cubic CdPb3 (space group Pm-3m) was studied in PBEsol, where its theoretical density equals 10.81 g cm⁻³ and its D(EF) equals 0.45 per eV per atom.
AuAg9In2 (space group Cmmm) (-1.6% uniaxial strain along [100]) was studied in r2SCAN, where its unit-cell parameter a equals 5.735 Å, its b equals 17.72 Å, its c-axis lattice parameter equals 4.235 Å, its theoretical density equals 10.78 g cm⁻³, its average nearest-neighbor distance equals 2.860 Å and its shortest In–X distance (X in the first shell) equals 2.868 Å.
brucite MgH2O2 (ε_biax = +1% in the (0001) plane) was studied in PBE+D3(BJ), where its G_VRH equals 42.37 GPa, its E_Hill equals 100.7 GPa, its elastic stiffness c11 equals 156.9 GPa, its elastic stiffness c12 equals 40.83 GPa and its elastic stiffness c13 equals 13.09 GPa. When unstrained MgH2O2 (P-3m1) is measured, the shear modulus is 33.4 GPa (Brillouin elastic constants). When unstrained MgH2O2 (brucite (CdI2-type, trigonal), P-3m1) is measured, the C12 is 44.4 GPa (single crystal, 300 K, Brillouin spectroscopy). When unstrained MgH2O2 (brucite, trigonal, P-3m1) is measured, the C11 is 156.7 GPa (single crystal, 300 K, Brillouin scattering) and the C13 is 12 GPa (single crystal, 300 K, Brillouin scattering).
Within PBEsol, VFe2Cd (space group Fm-3m) (remark: doubtful) is found to have a magnetic moment per atom of 0.28 μB per atom.
Within r2SCAN, tetragonal NbWC (space group P4/nmm) is found to have a theoretical density of 12.20 g cm⁻³, an average nearest-neighbor distance of 2.100 Å, a unit-cell parameter a of 3.211 Å, a c-axis lattice parameter of 7.623 Å and an average first-shell bond length around the W site of 2.075 Å.
Within PBEsol+DMFT at 600 K, paramagnetic, triclinic K3PdO3 (space group P-1) (double counting: following, kelvin: 600) is found to have a calculated energy gap of the paramagnetic state from dynamical mean-field theory of 0.0 eV, a largest long-lived local moment along one axis in paramagnetic DMFT of 0.7 μB and a maximum root-mean-square z component of the instantaneous local moment in DMFT of 1.21 μB.
Within r²SCAN+rVV10, Ga2SnGe2Te3 (space group R3m) is found to have a magnetic moment per atom of 0.00 μB per atom.
rhombohedral ordered NaBr0.8Cl0.2 (space group R-3m) was studied in r2SCAN, where its E_f equals -1.86 eV per atom.
Within r2SCAN, orthorhombic BaAlO(BO3) (space group Pccn) is found to have a theoretical density of 3.74 g cm⁻³, an energy relative to competing phases of 6 meV atom⁻¹ and a cohesive energy of 6.42 eV per atom.
Within PBEsol, α-germanium monotelluride (ε_biax = +2% in the (0001) plane) is found to have a bulk modulus K of 40 GPa. In experiments on unstrained GeTe (R3m), the bulk modulus is 36.7 GPa (resonant ultrasound spectroscopy at room temperature).
Within PBE, MnV2O6 (space group I4122) is found to have a theoretical density of 1.28 g cm⁻³ and a cohesive energy of 5.86 eV per atom.
Within PBEsol, rhombohedral Ti2Mo3 (space group R-3m) is found to have a V/N of 15.3 Å3/atom.
Zn3CdS3Se (space group Amm2) was studied in Stillinger-Weber (force field), where its S-wave velocity of the polycrystalline material equals 2.813 km s⁻¹ and its elastic Debye temperature θD equals 335.0 K.
Within r2SCAN, cubic Ba4S3 (space group Pm-3m) is found to have a theoretical density of 4.08 g cm⁻³, an energy relative to competing phases of 36 meV atom⁻¹, a cohesive energy of 4.48 eV per atom and a D(EF) of 0.36 per eV per atom.
sphalerite-type cadmium telluride (ε_biax = +0.5% in the (001) plane) was studied in PBEsol, where its bulk modulus K equals 41 GPa. As measured, unstrained CdTe (cubic, F-43m) has a bulk modulus of 42.4 GPa (298 K).
orthorhombic NdYSbTe3 (space group Pmm2) was studied in r2SCAN, where its E_f equals -1.37 eV per atom.
monoclinic K3RhF6 (space group P21/c) was studied in r2SCAN, where its theoretical density equals 3.33 g cm⁻³, its energy relative to competing phases equals 13 meV atom⁻¹ and its cohesive energy equals 3.95 eV per atom.
Within PBE+D3, BN (space group F-43m) (+3% biaxial strain in the (110) plane, other dimensions held) is found to have an electron effective mass m* of 0.39 m₀.
Within r²SCAN+rVV10, orthorhombic Mg2HgTe3 (space group Imm2) is found to have a calculated electronic band gap of 1.68 eV.
Within r2SCAN, NbW (space group Cmmm) is found to have a magnetic moment per atom of 0.00 μB per atom.
cubic TiNi2Sn (space group Fm-3m) was studied in PBEsol, where its calculated electronic band gap equals 0.00 eV. In experiments on it, the band gap is 0 eV (Heusler, a metal, no gap).
Within PBE, trigonal lanthanum scandate (space group P3m1) is found to have a static dielectric constant ε0 of 25.7. As measured, LaScO3 (Pnma) has a static permittivity of 30 (298 K).
lime (CaO) (+1.6% [111] uniaxial strain, lateral dimensions fixed) was studied in PBE, where its electron effective mass m* equals 0.59 m₀. When unstrained CaO (phase not stated) is measured, the electron mass is 0.5 m_e (700 K, Hall mobility).
Within SevenNet-0+D3(BJ) (machine-learned potential), In5BN4P2 (space group P3m1) (+2% biaxial strain in the (0001) plane, other dimensions held) is found to have a strain energy per atom of 7.370 meV atom⁻¹ and a mean in-plane normal stress in the tension-positive convention of 3.460 GPa.